Compound; Space group; Case; Functional; Result; observed
La₂Co₂AlSi; P4mm; -; PBEsol; volume per atom 19.8 Å^3/atom; -
BaSr₂Pd₂; Cmc2₁; -; r²SCAN+rVV10; "layer height h from lowest to highest nucleus 8.77 Å; interlayer distance in the bulk crystal 11.77 Å; shortest interlayer contact distance d_min 4.41 Å"; -
TaS2; R-3m; -; r²SCAN+rVV10; "exfoliation energy normalised by in-plane area 21.5 meV Å⁻²; energy per atom required to isolate a layer from the bulk 70 meV per atom; exfoliation energy relative to a lower-energy bulk stacking 23.0 meV Å⁻²; Fermi-level DOS of the isolated layer 0.47 per eV per atom; monolayer work function 5.16 eV"; -
Fe2GeO4; I41/a; -; r²SCAN+U; CBM effective mass 0.38 m0; -
KNbF6; P42/mcm; -; HSE06; calculated energy gap 7.59 eV; -
Y4PSe2Te; P2/m; -; PBEsol; DOS near EF (about ±0.2 eV) 0.379 states/eV per atom; -
Ba2LaInSe4; P2/m; (10-1) surface, ending in half a plane of BaIn over Se, from the bulk band edges; HSE06; surface ionization energy 3.59 eV; -
hexagonal BN; -; +3% shear strain between [0001] and [1-100]; GW (G₀W₀@HSE06); calculated minimum direct band gap 6.938 eV; BN (hexagonal (h-BN), P63/mmc): smallest direct gap 6.45 eV (film, doped, 300 K, photocurrent excitation spectroscopy)